With r²SCAN, we obtain for monoclinic Sr2AlSi2 (space group C2/m, No. 12) a bulk elastic modulus of 46 GPa.
With r²SCAN, we obtain for cubic Sc3Cu3Bi4 (space group I-43d, No. 220) a bulk elastic modulus of 77 GPa.
With r²SCAN, we obtain for rhombohedral Sc4Rh2AuIn (space group R-3m, No. 166) a 450 nm reflectance of 36 %, a 550 nm reflectance of 32 %, a 633 nm reflectance of 36 % and a 650 nm reflectance of 39 %.
Calculations on a neutral vacant zinc site (next to 2 Rh and 10 Zn) in cubic RhZn7 (space group Fm-3m, No. 225) (32 atoms per supercell) with r²SCAN yield a density of states N(E) averaged over approximately EF ± 0.4 eV of 0.346 states/eV per atom.
Calculations on rhombohedral RbNa2UCl6 (space group R3, No. 146) with r2SCAN+U yield a VB1–VB2 splitting in the spin channel of the VBM of 0.00 eV.
Calculations on tetragonal Ni3Pt (space group P4/mmm, No. 123) with r²SCAN yield a site-projected magnetic moment of Pt of 0.29 μ_B.
With r²SCAN, we obtain for tetragonal SrMg2Ir2B (space group P4/mmm, No. 123) a D(EF) with spin-orbit interaction of 0.47 per eV per atom.
Calculations on 4Hb-tantalum(IV) sulfide (+1.5% (0001) biaxial strain) with vdW-DF3-opt1 yield a mean atomic volume of 19 A^3/atom. Measurements on unstrained TaS2 (Fmm2) find a volume of 35.06 Å³/atom (diffraction).